r2SCAN+rVV10 run on Br2Cl3Pu2 in C2/m finished: density-of-states mass of conduction electrons = 12 m0, effective conduction band density of states (300 K) = 1e+21 cm^-3, separation between the lowest conduction band and the next one of the same spin = 0.18 eV, ΔE from CBM to opposite-spin CBM = 1.31 eV, valence-band hole effective mass = 18 m0, density-of-states mass m_d* for holes = 15 m0
r2SCAN+U run on Br6CeNa3 in R3 finished: E(VB) − E(VB−1) in the spin channel of the valence-band maximum = 1.43 eV, energy offset to the valence-band maximum of the other spin channel = 1.42 eV
MS2 run on B2 AlIr in Pm-3m finished: cell parameter a = 2.985 Å [expt.: a = 2.983 Å (powder)]
r2SCAN+U+rVV10 run on CCoFO3 in P-1 finished: magnetization M = 0.00 μB/atom
GGA-PBEsol run on AlCoNiTa in R-3m, (2+2) SL finished: magnetization M = 0.11 μB/atom
r²SCAN run on CuLaS2 in Pnma finished: E_form = -1.63 eV/atom
r2SCAN+rVV10 with HSE06 band edges run on Mo(110) on Li-ended LiAlO2(101) (γ-LiAlO2 structure) finished: Schottky barrier Φ_n = 1.59 eV
r²SCAN run on Li7O6Rh in R3 finished: volume = 8.8 A^3/atom
r²SCAN run on Cl4GdLi(112) slab in I41/a, terminated by Cl over 2 Cl, from the bulk band edges finished: E_vac − E_VBM = 8.09 eV
r²SCAN run on Ag4Au4Sr3 in Immm finished: calculated E_g = 0.00 eV
HSE run on Nb4Mo3Ru in Pmmm finished: lowest zone-center optical phonon frequency (negative if imaginary) = 96.66 cm-1
r²SCAN run on Mg5RhCu in Cmcm finished: real dielectric function ε_1(633 nm) = -9.5, dielectric loss factor ε″ at 633 nm wavelength = 14
r²SCAN run on Sr3Rh2Sn4 in C2/m finished: Im ε_inter at ħω = 0.5 eV = 37, Im ε_inter at ħω = 0.75 eV = 28, Im ε_inter at ħω = 1 eV = 23, Im ε_inter at ħω = 1.25 eV = 20, Im ε_inter at ħω = 1.5 eV = 17, Im ε_inter at ħω = 2 eV = 14
HISS run on AgLaOSe in P4/nmm finished: effective mass of electrons = 0.30 m0
r²SCAN run on Ni12TiZn3 in P4/mmm finished: electron occupation of the 3d subshell per titanium atom = 3.0, band center ε_3d − E_F of occupied Ti states = -2.70 eV, electron occupation of the 3d subshell per nickel atom = 8.9, band center ε_3d − E_F of occupied Ni states = -1.95 eV, electron occupation of the 3d subshell per zinc atom = 10, band center ε_3d − E_F of occupied Zn states = -7.24 eV
r²SCAN run on B2Fe5GaNb2 in P4/mbm finished: magnetization M = 0.17 μB/atom
r²SCAN run on AuBaSnZn2 in I4mm finished: electronic density of states at the Fermi level N(E_F) = 0.36 per eV per atom
r2SCAN+rVV10 with HSE06 band edges run on BiHO6Se2 in Cc, fluorine atom occupying an oxygen lattice site, under growth conditions most conducive to the defect, on the 4a site at (0.22, 0.33, 0.62) (remark: further charges may be stable) finished: energy of defect formation with the Fermi level at the gap centre = 1.19 eV
r²SCAN run on In5PdZr in P4/mmm finished: electronic density of states at the Fermi level N(E_F) = 0.37 per eV per atom
r2SCAN shifted to the HSE06 gap run on Ir3K4RhS8 in R-3m finished: refractive index perpendicular to the c axis at 589 nm = 3.43, index of refraction along c at a wavelength of 589 nm = 2.71
HSE run on diamond-cubic germanium, antimony–vacancy pair (E center) finished: M_tot (q = 0) = 1 μ_B, M_tot (q = -2) = 1 μ_B, M_tot (q = -3) = 0 μ_B
r²SCAN run on Cu2F8Zn in P21/c, 300 K finished: percentage ratio of third-order to harmonic forces under classical thermal sampling = 20, Γ_4ph as a percentage of Γ_total for heat-carrying phonons = 21, 100 × κ_C/(κ_P + κ_C) = 21
r²SCAN run on CaMg4Y in F-43m finished: C11 = 61.1 GPa, C12 = 26.6 GPa, C44 = 31.3 GPa
r²SCAN run on O5Ru2Zn in Imm2 finished: magnetization M = 0.00 μB/atom